| Crystal | Space group | Case | experimental value | Method | Remark | Result |
|---|---|---|---|---|---|---|
| Pb3K4O8 | R-3m | - | - | DFT-r2SCAN | - | E_hull 77 meV/atom; E_coh per atom 3.57 eV atom⁻¹; density ρ 5.64 g/cm^3; DFT+SOC formation energy -1.213 eV atom⁻¹ |
| In2RhMgBa | P4/mmm | - | - | DFT-r2SCAN | - | magnitude of the In quadrupole coupling constant 527 MHz; highest-frequency In NQR line 87.1 MHz |
| strontium tin oxide | Imma | +3.6% axial strain in the [010] direction | unstrained SrSnO3 (Pnma): band gap = 3.88 eV (powder, optical absorption edge) | GW (G₀W₀@PBEsol) | - | theoretical energy gap 3.17 eV |
| AlAg2Co3(100) surface | C2/m | t_film = 16.2 Å | - | SOGGA | doubtful: it includes the strain energy of another functional's geometry | E_surf 2.01 J m-2 |